Calculations on TiAt2 (P-3m1, No. 164) with r2SCAN+rVV10 yield a Cv(50 K) of 43.8 J/(mol K), a Cv(100 K) of 61.8 J/(mol K), a Cv(200 K) of 71.1 J/(mol K), a Cv(298 K) of 72.9 J/(mol K), a Cv(600 K) of 74.4 J/(mol K) and a Cv(1000 K) of 74.7 J/(mol K).
With r2SCAN+rVV10, harmonic, at constant volume, we obtain for Tl2Ag2GeTe4 (Fmm2, No. 42) a lattice specific heat at 298 K in the harmonic approximation (r2SCAN) of 219.6 J/(mol K).
Calculations on Sn3O(PO4)3 (P21/m, No. 11) with r2SCAN yield an energy above the convex hull of 120 meV atom⁻¹, a cohesive energy of 5.02 eV/atom, a DOS at EF of 0.08 per eV per atom, a bare electronic specific heat coefficient γ of 3.6 mJ/(mol K²), a theoretical density of 4.02 g/cm³ and an energy of formation including the spin-orbit interaction of -2.025 eV/atom.
Calculations on Sc2AuS (Cmcm) with r2SCAN yield an energy above the convex hull of 24 meV atom⁻¹, a cohesive energy of 5.08 eV/atom, a DOS at EF of 0.50 per eV per atom, a bare electronic specific heat coefficient γ of 4.76 mJ/(mol K²), a theoretical density of 6.90 g/cm³ and an energy of formation including the spin-orbit interaction of -1.492 eV/atom.
Calculations on Ba8Pd3Pt2 (C2/m, No. 12) with r2SCAN yield an energy above the convex hull of 27 meV atom⁻¹, a cohesive energy of 3.67 eV/atom, a DOS at EF of 0.49 per eV per atom, a bare electronic specific heat coefficient γ of 14.8 mJ/(mol K²), a theoretical density of 5.51 g/cm³ and an energy of formation including the spin-orbit interaction of -0.565 eV/atom.
Calculations on Ni2InSbO6 (R3, No. 146) with r2SCAN+U yield an entropy of lattice vibrations at 50 K of 8 J/(mol K), an entropy of lattice vibrations at 100 K of 37 J/(mol K), an entropy of lattice vibrations at 200 K of 112 J/(mol K), an entropy of lattice vibrations at 298 K of 180 J/(mol K), an entropy of lattice vibrations at 600 K of 329 J/(mol K) and an entropy of lattice vibrations at 1000 K of 451 J/(mol K).
Calculations on Hf29.5La6.2Si3.1O34.2N26.9 glass with r2SCAN+rVV10 (remark: a learned potential made the glass) yield a lattice vibrational entropy at 300 K of 2.55 k_B per atom and a zero-point vibrational energy (ZPVE) of 67.9 meV atom⁻¹.
With r2SCAN, we obtain for Zr5AlSb3 (P63/mcm, No. 193) a Cv(50 K) of 62.1 J/(mol K), a Cv(100 K) of 143.1 J/(mol K), a Cv(200 K) of 196.2 J/(mol K), a Cv(298 K) of 210.6 J/(mol K), a Cv(600 K) of 221.4 J/(mol K) and a Cv(1000 K) of 223.2 J/(mol K).
With r2SCAN, we obtain for LiCu(SO4)F (C2/c) a Cv(50 K) of 25.6 J/(mol K), a Cv(100 K) of 64.0 J/(mol K), a Cv(200 K) of 112.8 J/(mol K), a Cv(298 K) of 139.2 J/(mol K), a Cv(600 K) of 176.0 J/(mol K) and a Cv(1000 K) of 189.6 J/(mol K).
With r2SCAN+rVV10, we obtain for FrPdPo (C2/m, No. 12) an energy above the convex hull of 33 meV atom⁻¹, a DOS at EF of 0.35 per eV per atom, a bare electronic specific heat coefficient γ of 2.49 mJ/(mol K²), a theoretical density of 7.97 g/cm³ and an energy of formation including the spin-orbit interaction of -0.558 eV/atom.
Calculations on Ti2In3Al3 (Pmmm, No. 47) with PBEsol+DMFT yield a linear specific heat coefficient γ of 16.520 mJ/(mol K²).
Calculations on Ni3Sn (P63/mmc, No. 194) with PBEsol+DMFT yield a linear specific heat coefficient γ of 7.032 mJ/(mol K²). Experiment gives Ni3Sn (P63/mmc) a Sommerfeld coefficient of 9 mJ/(mol K²) (from the heat capacity, on a polycrystal).
With r2SCAN, we obtain for Nb3Ru4Zn (I4/mmm, No. 139) an energy above the convex hull of 0.0 meV atom⁻¹, a cohesive energy of 6.11 eV/atom, a DOS at EF of 0.43 per eV per atom, a bare electronic specific heat coefficient γ of 8.08 mJ/(mol K²) and a theoretical density of 10.27 g/cm³.
With r2SCAN, we obtain for TiIr3Ga2 (P4/mmm) an energy above the convex hull of 82 meV atom⁻¹, a cohesive energy of 5.95 eV/atom, a DOS at EF of 0.30 per eV per atom, a bare electronic specific heat coefficient γ of 4.20 mJ/(mol K²), a theoretical density of 14.9 g/cm³ and an energy of formation including the spin-orbit interaction of -0.634 eV/atom.
With r2SCAN, we obtain for HfTi4Ru5 (P4/mmm, No. 123) an energy above the convex hull of 20 meV atom⁻¹, a cohesive energy of 6.48 eV/atom, a DOS at EF of 0.22 per eV per atom, a bare electronic specific heat coefficient γ of 5.2 mJ/(mol K²), a theoretical density of 9.75 g/cm³ and an energy of formation including the spin-orbit interaction of -0.825 eV/atom.
Calculations on NbPd3Al2 (P4/mmm, No. 123) with r2SCAN yield an energy above the convex hull of 35 meV atom⁻¹, a cohesive energy of 5.02 eV/atom, a DOS at EF of 0.60 per eV per atom, a bare electronic specific heat coefficient γ of 8.46 mJ/(mol K²) and a theoretical density of 8.70 g/cm³.
Calculations on RhSi2 (Fm-3m) with r2SCAN yield a direction-averaged CLTE at 300 K of 7.947 10⁻⁶/K, a Gruneisen gamma at 300 K of 1.666, a heat capacity Cp at 300 K of 67.68 J/(mol K) and a S_298.15 of 78.06 J/(mol K).
With PBEsol+DMFT, we obtain for CaFeNiSi2 (I-4m2, No. 119) (-1% biaxial strain in the (001) plane) a linear specific heat coefficient γ of 6.480 mJ/(mol K²).
Calculations on BaCa4Zn (P4/mmm) with r2SCAN yield an energy above the convex hull of 34 meV atom⁻¹, a cohesive energy of 2.02 eV/atom, a DOS at EF of 0.73 per eV per atom, a bare electronic specific heat coefficient γ of 10.26 mJ/(mol K²) and a theoretical density of 2.54 g/cm³.
Calculations on LiCaP (Pnma, No. 62) (temperature: 300) with self-consistent phonons (a learned potential corrected by r2SCAN, on DFT's structure as the potential relaxed it when warm) yield a vibrational entropy at 300 K from SCPH with an r2SCAN-corrected machine-learning potential of 72.3 J/(mol K), an onset temperature of phonon stability (SCPH, ML potential corrected to r²SCAN) of 0.0 K and an anharmonicity measure σ^A at 300 K without zero-point motion (SCPH, r2SCAN-corrected potential) of 0.20.
With PBEsol+DMFT, we obtain for Zr3TiSb4 (P3m1) a linear specific heat coefficient γ of 9.272 mJ/(mol K²).
Calculations on Sc3Ga3Si (Imm2, No. 44) with r2SCAN yield an energy above the convex hull of 70 meV atom⁻¹, a cohesive energy of 4.26 eV/atom, a DOS at EF of 0.54 per eV per atom, a bare electronic specific heat coefficient γ of 8.96 mJ/(mol K²) and a theoretical density of 4.67 g/cm³.
Calculations on Ba3Ag2Zn9 (Immm, No. 71) with r2SCAN yield an energy above the convex hull of 101 meV atom⁻¹, a cohesive energy of 1.96 eV/atom, a DOS at EF of 0.57 per eV per atom, a bare electronic specific heat coefficient γ of 18.6 mJ/(mol K²) and a theoretical density of 6.20 g/cm³.
With r2SCAN, we obtain for SrCa2Zn (Cmcm) an energy above the convex hull of 23 meV atom⁻¹, a cohesive energy of 1.97 eV/atom, a DOS at EF of 0.98 per eV per atom, a bare electronic specific heat coefficient γ of 9.24 mJ/(mol K²) and a theoretical density of 2.59 g/cm³.
Calculations on NbRu3B (Pm-3m, No. 221) with PBEsol+DMFT yield a linear specific heat coefficient γ of 4.175 mJ/(mol K²).
With PBEsol+DMFT, we obtain for Cr3Co13 (Amm2, No. 38) a linear specific heat coefficient γ of 122.14 mJ/(mol K²).
With r2SCAN, we obtain for La8S (P-62m, No. 189) an energy above the convex hull of 81 meV atom⁻¹, a cohesive energy of 4.28 eV/atom, a DOS at EF of 1.06 per eV per atom, a bare electronic specific heat coefficient γ of 22.41 mJ/(mol K²) and a theoretical density of 6.03 g/cm³.
With PBEsol+DMFT, we obtain for a (10-10) slab of Sc3RhGa3Si2 (P-62m, No. 189) (5.7 Å film) a linear specific heat coefficient γ of 14.004 mJ/(mol K²).
With PBEsol+DMFT, we obtain for the (001) surface of V4AgS8 (I-4m2) (9.6 Å film) a linear specific heat coefficient γ of 90.10 mJ/(mol K²).
Calculations on Ti6PtZn5 (Cmmm) with r2SCAN yield an energy above the convex hull of 35 meV atom⁻¹, a cohesive energy of 3.81 eV/atom, a DOS at EF of 0.55 per eV per atom, a bare electronic specific heat coefficient γ of 15.6 mJ/(mol K²), a theoretical density of 7.28 g/cm³ and an energy of formation including the spin-orbit interaction of -0.386 eV/atom.
Calculations on Ca2FeO4 (I41/acd) with r2SCAN+U yield an energy above the convex hull of 5 meV atom⁻¹, a DOS at EF of 0.10 per eV per atom, a bare electronic specific heat coefficient γ of 1.61 mJ/(mol K²) and a theoretical density of 3.99 g/cm³.
With r2SCAN, we obtain for BaSrGa4O8 (Imm2, No. 44) an entropy of lattice vibrations at 50 K of 31 J/(mol K), an entropy of lattice vibrations at 100 K of 97 J/(mol K), an entropy of lattice vibrations at 200 K of 220 J/(mol K), an entropy of lattice vibrations at 298 K of 319 J/(mol K), an entropy of lattice vibrations at 600 K of 529 J/(mol K) and an entropy of lattice vibrations at 1000 K of 699 J/(mol K).